First-principles data

crystal & symmetry & case & theory & remark & result & experiment \\
\hline
ZnCdSSe & No. 8 & - & r²SCAN0 & - & calculated band gap E_g 3.1 eV & Cd0.5Zn0.5S0.5Se0.5 (wurtzite, P63mc): band gap = 2.43 eV (film, 300 K, optical transmission) \\
VPtSi & No. 62 & - & DFT (r2SCAN) & - & B_0 183 GPa & - \\
Sc₂TiZn₆ & No. 191 & - & DFT (r2SCAN) & - & average volume per atom 16 Å3/atom & - \\
chalcopyrite ZnSnN₂ & - & (110) slab, outermost layer ZnSnN₂, subsurface ZnSnN₂ & DFT (r2SCAN) & - & perpendicular relaxation of the outermost tin atoms away from the slab's central plane -0.17 Å; perpendicular relaxation of the outermost zinc atoms away from the slab's central plane -0.23 Å & - \\
Sc2AsTe & P63/mmc & - & PBEsol + spin-orbit coupling & - & maximum phonon energy 33 meV & - \\
SrRh₂ & No. 227 & - & DFT (r2SCAN) & - & high-frequency edge of the phonon DOS 216 cm⁻¹; average phonon frequency ⟨ω⟩ 121 cm⁻¹; Debye temperature from the first moment of the phonon density of states 233 K; maximum phonon gap 0 cm⁻¹; zero-point vibrational energy 22.6 meV atom⁻¹; c_v at 298 K 0.247 kJ/(kg K) & Debye temperature = 250 K (cubic Laves phase C15 (MgCu2 type), ceramic, calorimetric, specific heat) \\
Y₃Al₂Ge₄ & No. 2 & - & DFT (r2SCAN) & - & yttrium 4d density of states at the Fermi energy per eV per yttrium atom 0.53; aluminum 3p density of states at the Fermi energy per eV per aluminum atom 0.18; germanium 4s density of states at the Fermi energy per eV per germanium atom 0.056; germanium 4p density of states at the Fermi energy per eV per germanium atom 0.25 & - \\
Hf₅ZrN₅ & No. 12 & (201̄) slab & DFT (r2SCAN) & - & surface energy γ 1.7 J/m² & - \\
PtRuO4 & I41md & - & hybrid DFT (HSE06) & - & HSE06 mean altermagnetic band splitting 0.122 eV & - \\
a-HfO₂-Al₂O₃-Ta₂O₅ (19.9 mol% Al₂O₃ and 17.1 mol% Ta₂O₅, balance HfO₂) & - & - & r²SCAN+rVV10 & a learned potential made the glass & mass density (ρ) 7.659 g/cm3; elastic modulus 138.055 GPa; average cation CN 5.820; average bond length 2.010 Å; formation energy -3.392 eV per atom & - \\
NbN2F5 & Imm2 & - & r²SCAN+rVV10 & - & average Nb vibrational frequency ω_av 260 cm⁻¹; average N vibrational frequency ω_av 494 cm⁻¹; average F vibrational frequency ω_av 308 cm⁻¹ & - \\
Ba₃Sc₂O₇ & No. 139 & - & DFT (r2SCAN) & - & barium 5d density of states at the Fermi energy per eV per barium atom 0.060; scandium 3d density of states at the Fermi energy per eV per scandium atom 0.038; oxygen 2p density of states at the Fermi energy per eV per oxygen atom 1.02 & - \\
BaRhIr₂Ga₄ & No. 166 & - & DFT (r2SCAN) & - & ε″ (interband, 3 eV) 11; ε″ (interband, 5 eV) 5.6 & - \\
Sc₂Zn₅Al & No. 38 & - & DFT (r2SCAN) & - & plasma frequency 4.6 eV; root-mean-square Fermi velocity 0.55 ×10⁶ m/s; total DOS at the Fermi level (both spins) 0.43 per eV per atom; λ_e-ph 0.40; transport electron-phonon coupling constant 0.41; phonon energy at which the cumulative transport electron-phonon coupling reaches half its total 15 meV & - \\
C₁₆H₂₈Co₂N₂O₂₂P₄ & No. 2 & - & r²SCAN+rVV10 & - & net magnetization 0.0 μB per atom & - \\
Hf2Mn & Fd-3m & - & DFT (r2SCAN) & - & calculated density 11.96 g/cm3; E_compound − E_competing phases 35 meV atom⁻¹; atomisation energy per atom 5.42 eV per atom; total DOS at the Fermi energy 0.71 per eV per atom & - \\
Pt₂Rh₃Al₅ & No. 123 & - & DFT (PBEsol) & - & formation energy per atom -1.0 eV per atom & - \\
C₅H₁₀F₂N₂ & No. 15 & - & r²SCAN+rVV10 & - & hole effective mass at 11° from the c axis 1.8 m0; effective hole mass along a direction tilted 11° from the normal to the b–c plane 10 m0; hole effective mass along the b axis 21 m0 & - \\
Ag₂TeCl₆ & No. 148 & R3̄-ordered, unlike-pair fraction 33% & DFT-LDA & doubtful: it includes the strain energy of another functional's geometry & total energy with respect to the R3̄ configuration with 67% unlike-atom pairs 25.71 meV atom⁻¹ & - \\
RbCo₂RhCl₈ & No. 148 & - & r²SCAN+U+rVV10 & - & E_above_hull 71 meV atom⁻¹; calculated density 3.44 g/cm3 & - \\
ReSnS₂Se₂ & No. 164 & - & hybrid DFT (HSE06) & - & largest atomic spin magnetic moment 2.374 μ_B & - \\
BeSnO₃ & No. 63 & - & a fit to the RPA's screening (on r²SCAN's bands) & - & inverse screening length μ 1.44 Å⁻¹ & - \\
TlSrUCl6 & P-31c & - & r²SCAN+U & - & m_e* (DOS) 3.9 m0; N_C (300 K) 1.9e+20 cm⁻³; gap to the next-higher conduction band in the same spin channel 0.00 eV; spin splitting between the conduction band edges 0.19 eV; valence-band density-of-states effective mass 33 m0; N_v at 300 K 4.7e+21 cm⁻³ & - \\
Al₃Sn(BO₃)₄ & No. 155 & - & DFT (r2SCAN) & - & shear modulus 103 GPa; Young's modulus E 263 GPa; Poisson coefficient 0.28; calculated density 4.02 g/cm3; hydrostatic bulk modulus 190 GPa; universal anisotropy index A^U 0.62 & - \\
ScAs₃O₉ & No. 9 & T = 300 K & DFT (r2SCAN) & - & a-axis lattice thermal conductivity of a single 100 nm grain 1.6 W/m-K; lattice thermal conductivity κ_L of an individual 100 nm crystallite along the b axis 1.5 W/m-K; intragranular κ_lat along the c axis (grain size 100 nm) 1.4 W/m-K & - \\
Ca₃Rh₄Al₁₂ & No. 194 & (101̄0) slab, outermost layer 4 Al, subsurface Ca and, on the other side, outermost layer 2 Ca, subsurface 4 Al & DFT (r2SCAN) & - & avg. surface energy γ_s 1.38 J/m²; mean direction-averaged surface stress (tensile positive) 1.3 N/m & - \\
GdCoC & P42/mmc & (101) surface, ending in half a plane of Co over Gd & DFT (r2SCAN) & - & perpendicular relaxation of the outermost cobalt atoms away from the slab's central plane -0.59 Å & - \\
CuSbS₃ & No. 148 & p-type transport & HSE06 + spin-orbit coupling & - & maximum power factor per unit relaxation time (PF/τ) at 300 K 26 ×10¹⁰ W/(m K² s); maximum power factor per unit relaxation time (PF/τ) at 600 K 54 ×10¹⁰ W/(m K² s); maximum power factor per unit relaxation time (PF/τ) at 900 K 81 ×10¹⁰ W/(m K² s) & - \\
Sr2Pd3Au4 & Fmmm & - & DFT (r2SCAN) & elastically unstable & calculated density 11.7 g/cm3 & - \\
AgBiMo₂O₈ & No. 82 & - & DFT (r2SCAN) & - & phonon contribution to the Helmholtz free energy (T = 50 K) 62 meV atom⁻¹; phonon contribution to the Helmholtz free energy (T = 100 K) 59 meV atom⁻¹; phonon contribution to the Helmholtz free energy (T = 200 K) 44 meV atom⁻¹; phonon contribution to the Helmholtz free energy (T = 298 K) 22 meV atom⁻¹; phonon contribution to the Helmholtz free energy (T = 600 K) -83 meV atom⁻¹; phonon contribution to the Helmholtz free energy (T = 1000 K) -277 meV atom⁻¹ & - \\
BiInS3 & Pnma & carriers: electrons & HSE06 with spin-orbit coupling where it matters, at 300 K & - & HSE06 electron DOS mass 0.62 m0 & - \\
Nb₂Co₅ZnB₂ & No. 127 & - & DFT (r2SCAN) & - & maximum spin moment within an atomic sphere 1.01 μ_B; altermagnetic stabilisation energy, min E_other − min E_AM -15 meV per magnetic atom & - \\